Computed values

Task: estimate the LDA result for BaAs2Bi (C2/m).
Answer: V/N 29.3 A^3/atom

Q: What does r2SCAN+rVV10 give for La4SiTe3 (P2/c)?
A: The V/N is 33.1 A^3/atom.

Q: What does PET-OMat-S (machine-learned potential) give for MnN (manganese mononitride) (I4/mmm)?
A: The V/N is 8.4 A^3/atom.

Task: estimate the SCAN+rVV10 result for W2PtPd3 (Pmm2).
Answer: V/N 14.6 A^3/atom

Task: estimate the r2SCAN+rVV10 result for C6H18Cl2N2O2Zn (P2_1).
Answer: V/N 9.7 A^3/atom
When C6H18Cl2N2O2Zn (P21) is measured, the volume is 10.12 Å³/atom (diffraction).

Task: estimate the r²SCAN result for HfCoCu (Cmcm).
Answer: V/N 14.1 A^3/atom

Task: estimate the r²SCAN result for Au6Sn5 (C2/c) ((001) plane strained biaxially by +1.5%).
Answer: V/N 22.7 A^3/atom

Q: What does r²SCAN give for NiAg4 (Immm)?
A: The V/N is 15.9 A^3/atom.

Task: estimate the GGA-PBEsol result for Hf2ZrPt (P4/mmm).
Answer: V/N 19.6 A^3/atom

Task: estimate the r²SCAN result for Ti3Co2Cd (Fd-3m).
Answer: V/N 15.1 A^3/atom

Task: estimate the r²SCAN result for Cu9Zn2Ga (P4/mmm).
Answer: V/N 12.0 A^3/atom

Q: What does HSE give for Sr2NbMoO6 (P2_1/c)?
A: The V/N is 12.9 A^3/atom.

Task: estimate the GGA-PBEsol result for BaMgB2O5 (C2) ((100) plane strained biaxially by +1%).
Answer: V/N 13.1 A^3/atom

Task: estimate the HSE result for Na3Hg2In3Te8 (P-4) (at 1.5 gigapascals).
Answer: V/N 35.8 A^3/atom

Task: estimate the r²SCAN result for Zr2Ti2Ru3N7 (R3m) ((0001) plane strained biaxially by -1%).
Answer: V/N 10.3 A^3/atom

Task: estimate the r²SCAN result for Hf2Mn3Ir (R-3m) (remark: not the ground state).
Answer: V/N 16.1 A^3/atom